## ScV₂ intermetallic (P6/mmm, No. 191), +2% (0001) biaxial strain
rSCAN results
D(E) averaged from about 0.2 eV below to about 0.2 eV above EF: 0.809 states/eV per atom
average Fermi velocity: 3.204 10⁵ m/s
mean in-plane stress (negative in compression): 5.020 GPa

## C14 NbFe₂
r2SCAN0 results
formation energy per atom: 0.0 eV/atom
experiment: formation enthalpy -14.7 kcal/mol (298 K)

## nickel rhodium boride (Ni₂RhB) (Cmcm, No. 63)
DFT-r2SCAN results
bulk modulus B0: 253 GPa

## D03 trimanganese silicide, uniaxial [001] strain of -3.6%
AM05 results
D(E) averaged from about 0.2 eV below to about 0.2 eV above EF: 1.122 states/eV per atom
average Fermi velocity: 1.743 10⁵ m/s
spin polarisation near the Fermi level: 58.54 %
maximum local spin moment: 1.944 μB
strain energy: 8.917 meV per atom
uniaxial tensile stress (negative in compression): -6.836 GPa
experiment: unstrained Mn3Si (Fm-3m): ordered moment 1.72 μB (single crystal, for Mn, single-crystal neutron diffraction)

## Ba₃(BO₃)As (P6₃/mmc, No. 194), C_As center
r2SCAN with HSE06 band edges results
(+2/+1) defect level below the bottom of the conduction band: 2.17 eV
(0/-1) defect level above the top of the valence band: 1.35 eV
(0/-1) defect level below the bottom of the conduction band: 0.94 eV

## amorphous Al76Y24 oxide
r2SCAN with HSE06's shift results
remark: a learned potential made the glass
calculated Tauc bandgap Eg: 5.831 eV
n at 633 nm: 1.761

## CdZnSeTe (P3m1, No. 156)
DFT-r2SCAN results
average volume per atom: 29 Å³/atom

## gallium iridium sulfide (GaIrS₃) (P2₁/m, No. 11)
r2SCAN+rVV10 results
energy per unit area required to peel a layer from the bulk: 18.7 meV/Å^2
exfoliation energy per atom: 41 meV per atom
ionization potential (IP) of the isolated layer: 5.75 eV

## Ca3HgBr8 (R-3m)
r2SCAN+rVV10 results
electric field gradient Vzz at Ca: 0.71 ×10²¹ V/m²
calcium electric field gradient (EFG) asymmetry parameter: 0.26
Ca quadrupolar coupling constant CQ (absolute value): 0.702 MHz
Ca NQR frequency ν_NQR (highest line): 0.150 MHz

## RbTiBr3 (P-1)
DFT-HSE06 results
calculated energy gap: 2.6 eV

## indium gallium zinc oxide (InGaZnO₄) (R3m, No. 160), pressurized to 10 GPa
GW (G0W0@r2SCAN) results
calculated energy gap: 3.5 eV
experiment: InGaZnO4 (R-3m) at ambient pressure: band gap 3.5 eV (single crystal)

## Fe5Ga (C2/m)
DFT-r2SCAN results
bulk modulus B0: 163 GPa

## V₃SeBr₇ (Cm, No. 8)
r2SCAN+U+rVV10 results
magnetic moment at the Se site: -0.11 μB

## copper niobium sulfide (CuNbS₃) (Pnma, No. 62), Nbᵢ center, under the most favorable growth conditions for the defect
r2SCAN with HSE06 band edges results
remark: further charges may be stable
midgap formation energy: 1.60 eV

## Hf₆In₂Al intermetallic (P6̄2m, No. 189)
DFT-r2SCAN results
avg. Bader vol. (Hf): 19.5 Å^3
avg. Bader vol. (In): 27.1 Å^3
avg. Bader vol. (Al): 21.8 Å^3

## Mo₄Si₂CN (P3̄m1, No. 164)
PET-OMat-S (machine-learned potential) results
bulk modulus B0: 221 GPa